{"compound": "cristobalite-type BAsO4", "space_group": "I-4", "method": "hybrid DFT (HSE06)", "calculated band gap [eV]": 6.88}
{"compound": "pyrite-type platinum diarsenide", "method": "DFT-PBEsol", "bulk modulus [GPa]": 157, "experiment": "bulk modulus = 224 GPa (cubic pyrite, powder, synchrotron X-ray diffraction in diamond anvil cell)"}
{"compound": "Zn2Tm", "space_group": "Imma, no. 74", "method": "DFT (r2SCAN)", "formation energy [eV/atom]": -0.46}
{"compound": "Na2FeSO4F2", "space_group": "C2/c, no. 15", "method": "DFT (r2SCAN)", "density [g/cm³]": 3.24, "energy above competing phases [meV/atom]": 58, "cohesive energy [eV/atom]": 4.36}